Simulation summary

## Tl₂ZrF₆ (space group P3̄m1), biaxially strained by +3% in the (0001) plane, cell otherwise fixed
WC results
calculated energy band gap: 4.95 eV

## NiVF6 (space group P-1)
r2SCAN+U results
u_rms(F) along a at 298 K: 0.109 Å
u_rms(F) along b at 298 K: 0.110 Å
rms displacement of F along c at 298 K: 0.110 Å

## TlAgMoS₄ (space group I4̄)
r2SCAN+rVV10 results
ΔEf: -0.45 eV atom⁻¹

## Sc5In3N8 (space group Pmmm)
DFT-PBEsol results
remark: doubtful
low-frequency dielectric constant: 55.4

## Bi2ZnB2O7 (space group Pba2)
DFT-HSE06 results
calculated energy band gap: 3.75 eV
experimental value: Bi2ZnB2O7 (phase not stated): band gap = 3.03 eV

## Nb₂WO₅I₆ (space group C2), (100) slab
r2SCAN+D4 results
E_vac − E_VBM: 5.75 eV

## Sc₂Co₃Al (space group P6₃/mmc), (101̄3) slab
DFT-r2SCAN results
surface energy γ: 1.91 J/m2

## RuGa₃ (space group P4₂/mnm), (100) slab, terminated by 2 Ga over RuGa₂, from the bulk band edges
DFT-HSE06 results
E_vac − E_VBM: 4.50 eV

## BaNbO₃(110) grown on AlInN₂(100) [wurtzite (11-20)]
r2SCAN+rVV10 results
shortest interatomic distance across the interface: 1.80 Å
interface dipole: -1.24 eV

## MgHgZnSSe₂ (space group Cc)
PET-OMat-S+D3(BJ) (machine-learned potential) results
volume: 24.6 Å^3/atom

## Sr₂Ag₆ZnGa (space group C2/m)
DFT-r2SCAN results
Re(ε) at 633 nm: -11
Im(ε) at 633 nm: 12

## CuPSe (space group Pnma)
PET-OMAD-S (machine-learned potential) results
lowest zone-centre optic mode frequency (negative when imaginary): 40.20 cm^-1

## BaO₆Br₂ (space group C2/c)
DFT-r2SCAN results
a: 12.35 Å
cell length b: 7.997 Å
lattice constant c: 8.580 Å
experimental value: a = 13.315, b = 7.902, c = 8.58 Å (single crystal, single-crystal X-ray diffraction, on the paper's own axes)

## Cu₂GeTe₃ (space group Imm2)
DFT (LDA) results
D(E) averaged from about 0.2 eV below to about 0.2 eV above EF: 0.183 states/eV per atom

## Sr₃Pd₂Ag (space group Pnma)
DFT-r2SCAN results
average Sr Bader charge: 1.28 e
average Pd Bader charge: -1.53 e
average Ag Bader charge: -0.78 e

## Sr₄RhNbO₈ (space group Cmmm), at a temperature of 300 K
DFT-r2SCAN results
median phonon mean free path for heat conduction: 9.7 nm
median velocity of the phonons responsible for heat conduction: 3.2 km s⁻¹
median phonon scattering time for heat-carrying modes: 2.9 ps

## ZrMo2O8 (space group C2/c), holes
r2SCAN with spin–orbit coupling results
S (300 K, doping 1e+18 cm⁻³): 722 uV/K
S (300 K, doping 1e+19 cm⁻³): 524 uV/K
S (300 K, doping 1e+20 cm⁻³): 328 uV/K
S (300 K, doping 1e+21 cm⁻³): 147 uV/K

## Sr₃Ir₄Si₄ (space group Immm)
DFT-r2SCAN results
N(EF) with SOC: 0.38 per eV per atom

## Au₂HfAl (space group P6₃/mmc)
DFT-r2SCAN results
electric field gradient asymmetry η at the hafnium nucleus: 0.00
zz component of the Al electric-field-gradient tensor in its principal axis system: 1.87 ×10²¹ V/m²
electric field gradient asymmetry η at the aluminum nucleus: 0.00

## In4P3As (space group P3m1), (11-20) surface, 10.5 Å film
PBEsol+D3(BJ) results
surface electron affinity χ: 4.01 eV

## Rb₃Ho₂TmTe₆ (space group C2/m)
DFT-HSE06 results
remark: 4f levels left out
calculated direct gap Eg^dir: 2.67 eV

## TaNb3C2P2 (space group P3m1)
DFT-PBEsol results
bulk modulus: 246 GPa

## In₃AsS₃ (space group Cm)
HSE06 with spin–orbit coupling results
undoped electrical conductivity over relaxation time at 900 K: 0.0033 ×10¹⁸ per Ω m s

## WSb₂O₆ (space group Aea2)
DFT-r2SCAN results
average volume of tungsten atoms by Bader partitioning: 8.9 Å³
average volume of antimony atoms by Bader partitioning: 19.1 Å³
average volume of oxygen atoms by Bader partitioning: 13.5 Å³